Calculated properties

Ca2OSe in I-42d by HSE06 -> volume per atom 22.0 Å^3/atom
Mg2Ru5GaSi2 in P4/mbm by r²SCAN -> volume per atom 14.5 Å^3/atom
AuCuMg3Y3Zn in P-6 by r²SCAN -> volume per atom 22.2 Å^3/atom
HfInTi2 in P4/mmm by PET-MAD-S 1.6 (machine-learned potential) -> volume per atom 19.1 Å^3/atom
LiNiTe2 in R-3m by r²SCAN -> volume per atom 21.6 Å^3/atom
PtCrNbO6 in P312 by r²SCAN -> volume per atom 10.6 Å^3/atom
UCoGa5 in P4/mmm by r2SCAN+SOC -> volume per atom 16.7 Å^3/atom [experiment: volume = 17.21 Å³/atom (diffraction)]
CuH10As4O16 in P-1 by r2SCAN+U+rVV10 -> volume per atom 9.9 Å^3/atom